First-principles data

compound  symmetry  method  remark  result  measured
YCoSi2  Cmcm  r2SCAN  -  vibrational entropy (50 K) 6.4 J/(mol K); vibrational entropy (100 K) 27.6 J/(mol K); vibrational entropy (200 K) 71.6 J/(mol K); vibrational entropy (298 K) 104.8 J/(mol K); vibrational entropy (600 K) 170.4 J/(mol K); vibrational entropy (1000 K) 220.4 J/(mol K)  -
ScNiAl2  Cmcm  PBEsol+DMFT  -  electronic heat capacity coefficient γ 4.456 mJ/(mol K²)  -
tetragonal SrCu2S2  #141  harmonic phonons in HSE06 (as a correction to r²SCAN's)  -  vibrational entropy at 298 K by HSE06 190.5 J/(mol K); harmonic heat capacity at 298 K by HSE06 115.5 J/(mol K); ratio of the lowest phonon gap's upper edge to its lower (1 if there is no gap) by HSE06 1.29; highest phonon at Γ without the LO shift by HSE06 395 cm⁻¹; most imaginary phonon (negative, or 0 if there is none) by HSE06 0 cm⁻¹; lowest optical phonon at Γ (negative if imaginary) by HSE06 40 cm⁻¹  -
bulk Pt3Ga7  -  r2SCAN  -  volume change on forming from the elements -5.59 %; heat of formation -539 kJ/mol; energy above competing phases 7.7 kJ/mol; Young's modulus 158 GPa; bulk modulus 130 GPa; shear modulus 61 GPa  -
C15 Laves phase CeMg2  -  r2SCAN  -  cohesive energy 2.53 eV/atom; states at Fermi level 0.94 per eV per atom; unenhanced Sommerfeld coefficient 6.66 mJ/(mol K²); density 3.78 g/cm³  Sommerfeld coefficient 30 mJ/(mol K²) (MgCu2 type, high-temperature value, from above the magnetic transition), density 3.907 g/cm³
rhombohedral K8Tl11  #167  r2SCAN  -  energy above hull 0.0 meV/atom; cohesive energy 1.76 eV/atom; states at Fermi level 0.32 per eV per atom; unenhanced Sommerfeld coefficient 14.2 mJ/(mol K²); density 5.67 g/cm³; formation energy with spin-orbit coupling -0.237 eV/atom  -
orthorhombic Mn3V2O8  -  r²SCAN+U  -  vibrational entropy (50 K) 13 J/(mol K); vibrational entropy (100 K) 58 J/(mol K); vibrational entropy (200 K) 165 J/(mol K); vibrational entropy (298 K) 254 J/(mol K); vibrational entropy (600 K) 447 J/(mol K); vibrational entropy (1000 K) 604 J/(mol K)  -
amorphous Si-Y-O-N (cation ratio Si:Y = 69:31, N/(N+O) = 0.2)  -  r²SCAN+rVV10  a learned potential made the glass  vibrational entropy at 300 K 1.84 k_B per atom; zero-point energy 93.3 meV/atom  -
hexagonal Cs3V2Br9  #194  r²SCAN+U+rVV10  -  isochoric heat capacity (50 K) 193 J/(mol K); isochoric heat capacity (100 K) 280 J/(mol K); isochoric heat capacity (200 K) 326 J/(mol K); isochoric heat capacity (298 K) 339 J/(mol K); isochoric heat capacity (600 K) 346 J/(mol K); isochoric heat capacity (1000 K) 349 J/(mol K)  -
monoclinic LaZnF5  #15  r2SCAN  -  vibrational entropy (50 K) 23.8 J/(mol K); vibrational entropy (100 K) 68.6 J/(mol K); vibrational entropy (200 K) 148.4 J/(mol K); vibrational entropy (298 K) 207.2 J/(mol K); vibrational entropy (600 K) 321.3 J/(mol K); vibrational entropy (1000 K) 408.8 J/(mol K)  -
monoclinic CsInTe2  #15  a learned potential, harmonic, on a structure that the potential relaxed and DFT didn't  -  ratio of the lowest phonon gap's upper edge to its lower (1 if there is no gap) by a learned potential 1.41; zero-point energy by a learned potential 16.3 meV per atom; vibrational entropy at 298 K by a learned potential 211.6 J/(mol K)  -
Y3GeN2  P63/mmc  r2SCAN  -  energy above hull 106 meV/atom; cohesive energy 5.83 eV/atom; states at Fermi level 0.17 per eV per atom; unenhanced Sommerfeld coefficient 2.34 mJ/(mol K²); density 5.76 g/cm³  -
cubic Ti6InSn  #200  r2SCAN  -  lowest optical phonon at the zone centre (negative if imaginary) 97.81 cm⁻¹; mean linear thermal expansion coefficient at 300 K 9.464 10⁻⁶/K; mean Grüneisen parameter at 300 K 1.491; heat capacity at constant pressure at 300 K 197.52 J/(mol K); entropy at 298.15 K 257.60 J/(mol K)  -
trigonal CaMg2SbAs  #156  PBEsol  -  lowest optical phonon at the zone centre (negative if imaginary) 93.04 cm⁻¹; mean linear thermal expansion coefficient at 300 K 14.21 10⁻⁶/K; thermal expansion coefficient across the c axis at 300 K 12.57 10⁻⁶/K; thermal expansion coefficient along the c axis at 300 K 17.51 10⁻⁶/K; mean Grüneisen parameter at 300 K 1.302; heat capacity at constant pressure at 300 K 119.20 J/(mol K)  -
monoclinic MgInF3  #12  r²SCAN+rVV10  -  vibrational entropy (50 K) 24.0 J/(mol K); vibrational entropy (100 K) 54.5 J/(mol K); vibrational entropy (200 K) 107.5 J/(mol K); vibrational entropy (298 K) 147.5 J/(mol K); vibrational entropy (600 K) 228.0 J/(mol K); vibrational entropy (1000 K) 290.0 J/(mol K)  -
tetragonal Ca3Mg2  #127  r2SCAN  -  energy above hull 51 meV/atom; cohesive energy 1.96 eV/atom; states at Fermi level 0.93 per eV per atom; unenhanced Sommerfeld coefficient 11.00 mJ/(mol K²); density 1.60 g/cm³  -
orthorhombic CaPd2P  #62  r2SCAN  -  energy above hull 35 meV/atom; cohesive energy 4.34 eV/atom; states at Fermi level 0.39 per eV per atom; unenhanced Sommerfeld coefficient 3.64 mJ/(mol K²); density 6.82 g/cm³  -
orthorhombic Ba4InO2  #46  r²SCAN+rVV10  -  energy above hull 61 meV/atom; cohesive energy 4.24 eV/atom; states at Fermi level 0.25 per eV per atom; unenhanced Sommerfeld coefficient 4.13 mJ/(mol K²); density 5.28 g/cm³  -
cubic ScNi4Cu  #216  r2SCAN  -  energy above hull 0.0 meV/atom; cohesive energy 4.70 eV/atom; states at Fermi level 0.96 per eV per atom; unenhanced Sommerfeld coefficient 13.56 mJ/(mol K²); density 7.74 g/cm³  -
CuSnF6  P-1  r2SCAN  -  isochoric heat capacity (50 K) 35.2 J/(mol K); isochoric heat capacity (100 K) 85.6 J/(mol K); isochoric heat capacity (200 K) 141.6 J/(mol K); isochoric heat capacity (298 K) 166.4 J/(mol K); isochoric heat capacity (600 K) 189.6 J/(mol K); isochoric heat capacity (1000 K) 196.0 J/(mol K)  -
hexagonal Hf3RhAu2Al3  #189  r2SCAN  -  energy above hull 0.0 meV/atom; cohesive energy 5.46 eV/atom; states at Fermi level 0.40 per eV per atom; unenhanced Sommerfeld coefficient 8.37 mJ/(mol K²); density 11.62 g/cm³; formation energy with spin-orbit coupling -0.811 eV/atom  -
GaSb3(PO4)6  R3  r2SCAN  -  isochoric heat capacity (50 K) 71 J/(mol K); isochoric heat capacity (100 K) 204 J/(mol K); isochoric heat capacity (200 K) 411 J/(mol K); isochoric heat capacity (298 K) 537 J/(mol K); isochoric heat capacity (600 K) 724 J/(mol K); isochoric heat capacity (1000 K) 796 J/(mol K)  -
amorphous In41Sn32Zn27 oxide  -  r²SCAN+rVV10  a learned potential made the glass  vibrational entropy at 300 K 2.62 k_B per atom; zero-point energy 62.5 meV/atom  -
SbPoCl  P63mc  r²SCAN+rVV10  -  vibrational entropy (50 K) 30.3 J/(mol K); vibrational entropy (100 K) 67.5 J/(mol K); vibrational entropy (200 K) 114.6 J/(mol K); vibrational entropy (298 K) 143.7 J/(mol K); vibrational entropy (600 K) 195.3 J/(mol K); vibrational entropy (1000 K) 233.4 J/(mol K)  -
amorphous Al90Y10  -  r2SCAN  a learned potential made the glass; some cells are partly ordered  states at Fermi level 0.40 per eV per atom; bare Sommerfeld coefficient 1.14 ×10⁻⁴ k_B/K per atom  -
tetragonal RhNbO4  #109  r2SCAN  -  isochoric heat capacity (50 K) 11.4 J/(mol K); isochoric heat capacity (100 K) 39.0 J/(mol K); isochoric heat capacity (200 K) 84.0 J/(mol K); isochoric heat capacity (298 K) 109.8 J/(mol K); isochoric heat capacity (600 K) 136.8 J/(mol K); isochoric heat capacity (1000 K) 144.6 J/(mol K)  -
antifluorite Mg2Ge  Fm-3m  PBEsol  -  lowest optical phonon at the zone centre (negative if imaginary) 217.2 cm⁻¹; mean linear thermal expansion coefficient at 300 K 15.39 10⁻⁶/K; mean Grüneisen parameter at 300 K 1.374; heat capacity at constant pressure at 300 K 70.65 J/(mol K); entropy at 298.15 K 88.83 J/(mol K)  linear thermal expansion coefficient 15 10⁻⁶/K (300 K, quoted from Chung et al.), Grüneisen parameter 1.38 (high-temperature value, thermal expansion), heat capacity 16.62 cal/(mol K) (298 K), standard entropy 20.67 cal/(mol K) (298 K)
orthorhombic CsBr3  #62  r²SCAN+rVV10  -  isochoric heat capacity (50 K) 64.8 J/(mol K); isochoric heat capacity (100 K) 86.4 J/(mol K); isochoric heat capacity (200 K) 96.0 J/(mol K); isochoric heat capacity (298 K) 98.0 J/(mol K); isochoric heat capacity (600 K) 99.2 J/(mol K); isochoric heat capacity (1000 K) 99.6 J/(mol K)  -
hexagonal YTiB4  #191  PBEsol+DMFT  -  electronic heat capacity coefficient γ 3.840 mJ/(mol K²)  -
GdLu3S6  P21/m  r2SCAN  -  isochoric heat capacity (50 K) 67 J/(mol K); isochoric heat capacity (100 K) 143 J/(mol K); isochoric heat capacity (200 K) 211 J/(mol K); isochoric heat capacity (298 K) 230 J/(mol K); isochoric heat capacity (600 K) 244 J/(mol K); isochoric heat capacity (1000 K) 248 J/(mol K)  -
orthorhombic Mg5TiZn6  #65  r2SCAN  -  energy above hull 64 meV/atom; cohesive energy 1.93 eV/atom; states at Fermi level 0.37 per eV per atom; unenhanced Sommerfeld coefficient 10.6 mJ/(mol K²); density 4.62 g/cm³  -
orthorhombic BaCa4Pd2  #46  r2SCAN  -  energy above hull 83 meV/atom; cohesive energy 3.04 eV/atom; states at Fermi level 0.66 per eV per atom; unenhanced Sommerfeld coefficient 10.85 mJ/(mol K²); density 3.52 g/cm³  -